DFT results

a learned potential, harmonic, on a structure that the potential relaxed and DFT didn't run on GeIr2Se3 (space group R-3), element: Ge finished: ratio of the lowest phonon gap's upper edge to its lower (1 if there is no gap) by a learned potential = 1, zero-point energy by a learned potential = 33.0 meV per atom, vibrational entropy at 298 K by a learned potential = 189.0 J/(mol K), mean frequency of Ge's vibrations by a learned potential = 186 cm⁻¹, root-mean-square displacement of Ge along one axis at 298 K by a learned potential = 0.071 Å
a learned potential, harmonic, on a structure that the potential relaxed and DFT didn't run on tetragonal YPd5Be2 (space group I4/mmm), element: Be finished: ratio of the lowest phonon gap's upper edge to its lower (1 if there is no gap) by a learned potential = 1.62, zero-point energy by a learned potential = 37.3 meV per atom, vibrational entropy at 298 K by a learned potential = 244.0 J/(mol K), mean frequency of Be's vibrations by a learned potential = 369 cm⁻¹, root-mean-square displacement of Be along one axis at 298 K by a learned potential = 0.098 Å
a learned potential, harmonic, on a structure that the potential relaxed and DFT didn't run on tetragonal Co2IBr5 (space group P41212) finished: ratio of the lowest phonon gap's upper edge to its lower (1 if there is no gap) by a learned potential = 1.06, zero-point energy by a learned potential = 30.1 meV per atom, vibrational entropy at 298 K by a learned potential = 288.8 J/(mol K)
PET-OMat, harmonic, on a structure that the potential relaxed and DFT didn't run on Ba3Fe4MoO12 (space group C2) finished: ratio of the lowest phonon gap's upper edge to its lower (1 if there is no gap) by a learned potential = 1.26, zero-point energy by a learned potential = 56.1 meV per atom, vibrational entropy at 298 K by a learned potential = 538 J/(mol K)
a learned potential, harmonic, on a structure that the potential relaxed and DFT didn't run on cubic NaMg2In (space group Fm-3m) finished: ratio of the lowest phonon gap's upper edge to its lower (1 if there is no gap) by a learned potential = 1, zero-point energy by a learned potential = 27.1 meV per atom, vibrational entropy at 298 K by a learned potential = 148.0 J/(mol K)
a learned potential, harmonic, on a structure that the potential relaxed and DFT didn't run on rhombohedral InSbSe2 (space group R3m) finished: ratio of the lowest phonon gap's upper edge to its lower (1 if there is no gap) by a learned potential = 1, zero-point energy by a learned potential = 16.7 meV per atom, vibrational entropy at 298 K by a learned potential = 195.6 J/(mol K)
PET-OMat, harmonic (on a structure that the potential relaxed and DFT didn't) run on orthorhombic MnFeCo (space group Pnma) finished: ratio of the lowest phonon gap's upper edge to its lower (1 if there is no gap) by a learned potential = 1, zero-point energy by a learned potential = 40.1 meV per atom, vibrational entropy at 298 K by a learned potential = 78.6 J/(mol K), harmonic heat capacity at 298 K by a learned potential = 68.1 J/(mol K)
a learned potential, harmonic, on a structure that the potential relaxed and DFT didn't run on cubic CsTlSnBr6 (space group F-43m), element: Tl finished: ratio of the lowest phonon gap's upper edge to its lower (1 if there is no gap) by a learned potential = 1.11, zero-point energy by a learned potential = 17.3 meV per atom, vibrational entropy at 298 K by a learned potential = 476.1 J/(mol K), mean frequency of Tl's vibrations by a learned potential = 17 cm⁻¹
a learned potential, harmonic, on a structure that the potential relaxed and DFT didn't run on cubic KCu3Te3 (space group Pm-3n), element: K finished: ratio of the lowest phonon gap's upper edge to its lower (1 if there is no gap) by a learned potential = 1.14, zero-point energy by a learned potential = 20.7 meV per atom, vibrational entropy at 298 K by a learned potential = 318.5 J/(mol K), mean frequency of K's vibrations by a learned potential = 88 cm⁻¹, root-mean-square displacement of K along one axis at 298 K by a learned potential = 0.177 Å
a learned potential, harmonic, on a structure that the potential relaxed and DFT didn't run on MgSb2O6 (space group P42/mnm) finished: ratio of the lowest phonon gap's upper edge to its lower (1 if there is no gap) by a learned potential = 1.07, zero-point energy by a learned potential = 80.4 meV per atom, vibrational entropy at 298 K by a learned potential = 133.2 J/(mol K); vs observed: standard entropy = 139.3 J/(mol K) (bystromite (tetragonal), powder, 298 K, relaxation calorimetry)
a learned potential, harmonic, on a structure that the potential relaxed and DFT didn't run on orthorhombic BaReO3Cl3 (space group Pmn21) finished: ratio of the lowest phonon gap's upper edge to its lower (1 if there is no gap) by a learned potential = 1.16, zero-point energy by a learned potential = 51.4 meV per atom, vibrational entropy at 298 K by a learned potential = 244.8 J/(mol K)
PET-OMat, harmonic (on a structure that the potential relaxed and DFT didn't) run on tetragonal ThMnPO (space group P4/nmm) finished: ratio of the lowest phonon gap's upper edge to its lower (1 if there is no gap) by a learned potential = 1.08, zero-point energy by a learned potential = 46.8 meV per atom, vibrational entropy at 298 K by a learned potential = 102.8 J/(mol K), harmonic heat capacity at 298 K by a learned potential = 86.4 J/(mol K)
a learned potential, harmonic, on a structure that the potential relaxed and DFT didn't run on monoclinic Li2CdCl4 (space group P21/m) finished: ratio of the lowest phonon gap's upper edge to its lower (1 if there is no gap) by a learned potential = 1.04, zero-point energy by a learned potential = 33.9 meV per atom, vibrational entropy at 298 K by a learned potential = 232.4 J/(mol K)
PET-MAD, harmonic (on a structure that the potential relaxed and DFT didn't) run on trigonal Li2CaO2 (space group P-3m1) finished: ratio of the lowest phonon gap's upper edge to its lower (1 if there is no gap) by a learned potential = 1, zero-point energy by a learned potential = 70.7 meV per atom, vibrational entropy at 298 K by a learned potential = 75.5 J/(mol K), harmonic heat capacity at 298 K by a learned potential = 94.0 J/(mol K)
PET-MAD, harmonic, on a structure that the potential relaxed and DFT didn't run on monoclinic RbPdAuCl4 (space group P21/c) finished: ratio of the lowest phonon gap's upper edge to its lower (1 if there is no gap) by a learned potential = 1.11, zero-point energy by a learned potential = 26.8 meV per atom, vibrational entropy at 298 K by a learned potential = 295.4 J/(mol K)
PET-MAD, harmonic, on a structure that the potential relaxed and DFT didn't run on tetragonal RhPt2Al2 (space group I4/mmm) finished: ratio of the lowest phonon gap's upper edge to its lower (1 if there is no gap) by a learned potential = 1.4, zero-point energy by a learned potential = 35.7 meV per atom, vibrational entropy at 298 K by a learned potential = 161.0 J/(mol K)
a learned potential, harmonic, on a structure that the potential relaxed and DFT didn't run on Ba2CoO3Br (space group P4/nmm) finished: ratio of the lowest phonon gap's upper edge to its lower (1 if there is no gap) by a learned potential = 1.21, zero-point energy by a learned potential = 41.8 meV per atom, vibrational entropy at 298 K by a learned potential = 206.5 J/(mol K)
PET-MAD, harmonic (on a structure that the potential relaxed and DFT didn't) run on trigonal YBiCl6 (space group P-3) finished: ratio of the lowest phonon gap's upper edge to its lower (1 if there is no gap) by a learned potential = 1, zero-point energy by a learned potential = 29.0 meV per atom, vibrational entropy at 298 K by a learned potential = 294.4 J/(mol K), harmonic heat capacity at 298 K by a learned potential = 188.8 J/(mol K)
PET-OMat, harmonic (on a structure that the potential relaxed and DFT didn't) run on orthorhombic Bi4Ni5S4 (space group Fmm2) finished: ratio of the lowest phonon gap's upper edge to its lower (1 if there is no gap) by a learned potential = 1.38, zero-point energy by a learned potential = 28.6 meV per atom, vibrational entropy at 298 K by a learned potential = 520 J/(mol K), harmonic heat capacity at 298 K by a learned potential = 304 J/(mol K)
a learned potential, harmonic, on a structure that the potential relaxed and DFT didn't run on rhombohedral Li7Ba2Au (space group R3m), element: Ba finished: ratio of the lowest phonon gap's upper edge to its lower (1 if there is no gap) by a learned potential = 1, zero-point energy by a learned potential = 33.5 meV per atom, vibrational entropy at 298 K by a learned potential = 367 J/(mol K), mean frequency of Ba's vibrations by a learned potential = 53 cm⁻¹, root-mean-square displacement of Ba along one axis at 298 K by a learned potential = 0.207 Å
a learned potential, harmonic, on a structure that the potential relaxed and DFT didn't run on BaBe2(PO4)2 (space group P21/c), element: Ba finished: ratio of the lowest phonon gap's upper edge to its lower (1 if there is no gap) by a learned potential = 1.02, zero-point energy by a learned potential = 102.7 meV per atom, vibrational entropy at 298 K by a learned potential = 187 J/(mol K), mean frequency of Ba's vibrations by a learned potential = 103 cm⁻¹, root-mean-square displacement of Ba along one axis at 298 K by a learned potential = 0.085 Å
a learned potential, harmonic, on a structure that the potential relaxed and DFT didn't run on monoclinic AgInP2O7 (space group P21/c), element: Ag finished: ratio of the lowest phonon gap's upper edge to its lower (1 if there is no gap) by a learned potential = 1.07, zero-point energy by a learned potential = 88.8 meV per atom, vibrational entropy at 298 K by a learned potential = 214 J/(mol K), mean frequency of Ag's vibrations by a learned potential = 74 cm⁻¹, root-mean-square displacement of Ag along one axis at 298 K by a learned potential = 0.151 Å
PET-MAD, harmonic (on a structure that the potential relaxed and DFT didn't) run on Ba2TeBr2 (space group P-3m1), element: Ba finished: ratio of the lowest phonon gap's upper edge to its lower (1 if there is no gap) by a learned potential = 1, zero-point energy by a learned potential = 15.4 meV per atom, vibrational entropy at 298 K by a learned potential = 249.0 J/(mol K), harmonic heat capacity at 298 K by a learned potential = 123.0 J/(mol K), mean frequency of Ba's vibrations by a learned potential = 77 cm⁻¹, root-mean-square displacement of Ba along one axis at 298 K by a learned potential = 0.129 Å
PET-OMAD, harmonic, on a structure that the potential relaxed and DFT didn't run on tetragonal Ir3CuZn2Al2 (space group P4/mmm), element: Cu finished: ratio of the lowest phonon gap's upper edge to its lower (1 if there is no gap) by a learned potential = 1.19, zero-point energy by a learned potential = 35.4 meV per atom, vibrational entropy at 298 K by a learned potential = 248.8 J/(mol K), mean frequency of Cu's vibrations by a learned potential = 150 cm⁻¹, mean force constant of Cu by a learned potential = 94 N/m, root-mean-square displacement of Cu along one axis at 0 K by a learned potential = 0.0452 Å
PET-MAD, harmonic, on a structure that the potential relaxed and DFT didn't run on ThPaPt2 (space group P21/c) finished: ratio of the lowest phonon gap's upper edge to its lower (1 if there is no gap) by a learned potential = 1, zero-point energy by a learned potential = 16.4 meV per atom, vibrational entropy at 298 K by a learned potential = 192.4 J/(mol K)
a learned potential, harmonic, on a structure that the potential relaxed and DFT didn't run on orthorhombic TiNb2Ge2 (space group Pmc21), element: Ge finished: ratio of the lowest phonon gap's upper edge to its lower (1 if there is no gap) by a learned potential = 1, zero-point energy by a learned potential = 38.1 meV per atom, vibrational entropy at 298 K by a learned potential = 139.0 J/(mol K), mean frequency of Ge's vibrations by a learned potential = 211 cm⁻¹, root-mean-square displacement of Ge along one axis at 298 K by a learned potential = 0.061 Å
PET-OMAD, harmonic (on a structure that the potential relaxed and DFT didn't) run on NaInSnTe4 (space group I-4), element: In finished: ratio of the lowest phonon gap's upper edge to its lower (1 if there is no gap) by a learned potential = 1.22, zero-point energy by a learned potential = 19.2 meV per atom, vibrational entropy at 298 K by a learned potential = 340.2 J/(mol K), harmonic heat capacity at 298 K by a learned potential = 170.1 J/(mol K), mean frequency of In's vibrations by a learned potential = 108 cm⁻¹
a learned potential, harmonic, on a structure that the potential relaxed and DFT didn't run on rhombohedral LiCa2IO6 (space group R-3) finished: ratio of the lowest phonon gap's upper edge to its lower (1 if there is no gap) by a learned potential = 1.03, zero-point energy by a learned potential = 69.0 meV per atom, vibrational entropy at 298 K by a learned potential = 201 J/(mol K)
a learned potential, harmonic, on a structure that the potential relaxed and DFT didn't run on rhombohedral Ba3Ho2O6 (space group R-3c) finished: ratio of the lowest phonon gap's upper edge to its lower (1 if there is no gap) by a learned potential = 1.07, zero-point energy by a learned potential = 43.0 meV per atom, vibrational entropy at 298 K by a learned potential = 321 J/(mol K)
a learned potential, harmonic, on a structure that the potential relaxed and DFT didn't run on monoclinic Te7Se2O18 (space group C2) finished: ratio of the lowest phonon gap's upper edge to its lower (1 if there is no gap) by a learned potential = 1.04, zero-point energy by a learned potential = 63.3 meV per atom, vibrational entropy at 298 K by a learned potential = 626 J/(mol K)
a learned potential, harmonic, on a structure that the potential relaxed and DFT didn't run on Sr3AsCl3 (space group Pm-3m), element: Sr finished: ratio of the lowest phonon gap's upper edge to its lower (1 if there is no gap) by a learned potential = 1.06, zero-point energy by a learned potential = 23.1 meV per atom, vibrational entropy at 298 K by a learned potential = 284.2 J/(mol K), mean frequency of Sr's vibrations by a learned potential = 114 cm⁻¹, root-mean-square displacement of Sr along one axis at 298 K by a learned potential = 0.108 Å
a learned potential, harmonic, on a structure that the potential relaxed and DFT didn't run on trigonal PbBi3F2 (space group P-3m1) finished: ratio of the lowest phonon gap's upper edge to its lower (1 if there is no gap) by a learned potential = 1.03, zero-point energy by a learned potential = 20.5 meV per atom, vibrational entropy at 298 K by a learned potential = 288.6 J/(mol K)